With r2SCAN+rVV10, we obtain for amorphous silicon boron yttrium aluminum oxynitride (Si0.62B0.17Y0.11Al0.1O1.316N0.329) (remark: a learned potential made the glass) a longitudinal speed of sound of 6.40 km/s and a transverse speed of sound of 3.74 km/s.
Calculations on La3Te4 (I-43d) with LDA yield a longitudinal speed of sound of 3.80 km/s, a transverse speed of sound of 2.08 km/s and a Debye temperature of 221 K. In experiments on it, the Debye temperature is 205 K (calorimetric, low-temperature heat capacity).
With r2SCAN+rVV10, we obtain for amorphous silicon magnesium boron oxynitride (Si0.53Mg0.39B0.08O1.241N0.219) (remark: a learned potential made the glass) a longitudinal speed of sound of 6.80 km/s and a transverse speed of sound of 3.82 km/s.
With r2SCAN+rVV10, we obtain for amorphous B0.42Al0.39Ba0.19O1.41 (remark: a learned potential made the glass) a longitudinal speed of sound of 4.65 km/s and a transverse speed of sound of 2.52 km/s.
Calculations on amorphous Si90B10 oxynitride with 68% N with r2SCAN+rVV10 (remark: a learned potential made the glass) yield a longitudinal speed of sound of 9.13 km/s and a transverse speed of sound of 5.32 km/s.
With LAK, we obtain for half-Heusler titanium cobalt antimonide a longitudinal speed of sound of 5.98 km/s, a transverse speed of sound of 3.44 km/s and a Debye temperature of 438 K. In the lab, it shows a longitudinal speed of sound of 5.691 km/s (half-Heusler, ceramic), a transverse speed of sound of 3.237 km/s and a Debye temperature of 417 K (half-Heusler, from elastic constants, sound velocity measurement).
Calculations on YNiC2 (Amm2) with PBE+D3 yield a longitudinal speed of sound of 7.13 km/s, a transverse speed of sound of 4.17 km/s and a Debye temperature of 597 K. When YNiC2 (Cm) is measured, the Debye temperature is 582 K (calorimetric, relaxation calorimetry).
Calculations on rock-salt AgBr (Fm-3m) with r2SCAN+rVV10 yield a longitudinal speed of sound of 3.13 km/s, a transverse speed of sound of 1.27 km/s and a Debye temperature of 146 K. In the lab, it shows a longitudinal speed of sound of 3.06 km/s (low temperature, LA phonon velocity near zone centre) and a Debye temperature of 144 K (298 K, calorimetric, room temperature fit).
With SCAN, we obtain for spinel manganese thiochromite (Fd-3m) a longitudinal speed of sound of 6.11 km/s, a transverse speed of sound of 3.19 km/s and a Debye temperature of 402 K.
Calculations on B1 potassium iodide with vdW-DF-cx yield a longitudinal speed of sound of 2.50 km/s, a transverse speed of sound of 1.41 km/s and a Debye temperature of 125 K. Experiment gives it a longitudinal speed of sound of 2.536 km/s (rock salt, single crystal, 295 K, Hill average of single-crystal constants, ultrasonic pulse), a transverse speed of sound of 1.375 km/s (rock salt, single crystal, 300 K, Hill average of single-crystal constants, ultrasonic pulse) and a Debye temperature of 132 K (rocksalt, calorimetric, low-temperature limit).
With MS2, we obtain for MnGa4 (Im-3m) a longitudinal speed of sound of 5.45 km/s, a transverse speed of sound of 3.28 km/s and a Debye temperature of 420 K. Measurements on MnGa4 (Im-3m) find a Debye temperature of 389 K (cubic PtHg4 type, calorimetric, relaxation calorimetry).
Calculations on amorphous silicon aluminum boron oxynitride (Si0.4Al0.38B0.22O1.3N0.266) with r2SCAN+rVV10 (remark: a learned potential made the glass) yield a longitudinal speed of sound of 6.82 km/s and a transverse speed of sound of 3.81 km/s.